{"compound": "PdC10N2H10Cl6", "space_group": "P-1", "method": "r2SCAN+rVV10", "average volume per atom [Å³ per atom]": 13.4, "expt.": "volume = 13.83 Å³/atom (150 K, diffraction)"}
{"compound": "AgCd2GaSe2S2", "space_group": "Cm", "method": "r2SCAN+rVV10 and r2SCAN", "stiffness coefficient c11 [GPa]": 75.2, "stiffness coefficient c12 [GPa]": 35.5, "stiffness coefficient c13 [GPa]": 43.8, "stiffness coefficient c22 [GPa]": 73.8, "stiffness coefficient c23 [GPa]": 45.1, "stiffness coefficient c33 [GPa]": 76.9}
{"compound": "Sc2ZrNiCu2Ga3", "space_group": "Amm2", "method": "r2SCAN", "⟨ε_2^inter⟩ (800–2500 nm)": 28}
{"compound": "intermetallic Ni7Sn", "space_group": "Fm-3m", "method": "r2SCAN", "real part of the relative permittivity at 633 nm": -8.1, "ε_2 at 633 nm": 19}
{"compound": "CaMoO3", "space_group": "Pnma", "system": "Ca and Mo on each other's sites, charge: 0", "method": "r2SCAN+U", "swap energy ΔE_swap for two nearby atoms [eV]": 2.02}
{"compound": "La2Pt4Al3Si", "space_group": "P-4m2", "method": "r2SCAN", "calculated band gap [eV]": 0.00}
{"compound": "intermetallic Ba2ZnIn4Al3", "space_group": "P-4m2", "method": "r2SCAN", "bare Drude plasma energy [eV]": 3.89, "smallest principal Drude plasma energy ħω_p [eV]": 2.30, "lowest plasmon excitation energy [eV]": 11.08, "α_s (opaque sample) [%]": 40, "visible light transmission (VLT) through a 10 nm film [%]": 16, "spectral extent of optical hyperbolicity [eV]": 0.00}
{"compound": "lithium cadmium iron chloride (Li2CdFeCl6)", "space_group": "P1", "method": "HSE06", "calculated band gap [eV]": 3.79}
{"compound": "rhombohedral Sb", "space_group": "R-3m", "method": "optB86b-vdW", "bulk modulus B [GPa]": 40, "expt.": "bulk modulus = 40.4 GPa (trigonal, single crystal, 295 K, Reuss value from single-crystal elastic constants)"}
{"compound": "intermetallic CoNiCu", "space_group": "P4/nmm", "method": "r2SCAN", "absorption cross section per unit volume of a small sphere in water from 400 to 700 nm [μm²/μm³]": 16, "absorption cross section per unit volume of a small sphere in water from 700 to 1350 nm [μm²/μm³]": 3.3}
{"compound": "Ag2CuPS4", "space_group": "I-4", "method": "r2SCAN + spin-orbit coupling", "Seebeck coefficient along a at zero doping and T = 900 K [μV K⁻¹]": -574, "intrinsic Seebeck coefficient along the c axis at 900 K [μV K⁻¹]": -626}
{"compound": "CsAg2TiCl8", "space_group": "P-1", "method": "r2SCAN+rVV10", "m_e* at 3° from [10−1] [m₀]": 1.3, "conduction-band effective mass 9° off the ac-plane normal [m₀]": 11}
{"compound": "manganese vanadium oxide (Mn3V2O8)", "space_group": "Cmce", "system": "(130) surface", "method": "r2SCAN+U+rVV10", "E_surf [J m-2]": 0.94}
{"compound": "Ba3Ag3Al8", "space_group": "Immm", "method": "r2SCAN", "stiffness coefficient c11 [GPa]": 107, "stiffness coefficient c12 [GPa]": 38.1, "stiffness coefficient c13 [GPa]": 31.7, "stiffness coefficient c22 [GPa]": 63.8, "stiffness coefficient c23 [GPa]": 13.5, "stiffness coefficient c33 [GPa]": 123}
{"compound": "Ag2In2SeS3", "space_group": "C2", "method": "r2SCAN+rVV10", "stiffness coefficient c44 [GPa]": 17.9, "stiffness coefficient c55 [GPa]": 11.5, "stiffness coefficient c66 [GPa]": 20.0, "stiffness coefficient c15 [GPa]": -7.1, "stiffness coefficient c25 [GPa]": -0.7, "stiffness coefficient c35 [GPa]": 3.6}
{"compound": "Mn2PtGe", "space_group": "P4/mmm", "system": "-3.6% uniaxial strain along [100], other dimensions held", "method": "HSE12", "density of states within about 0.2 eV of the Fermi energy [states/eV per atom]": 0.282, "spin polarization near E_F [%]": -5.41, "maximum site-projected spin moment [μB]": 4.371, "energy difference ΔE with respect to the unstrained lattice [meV/atom]": 11.92, "uniaxial stress σ (positive in tension) [GPa]": -6.786}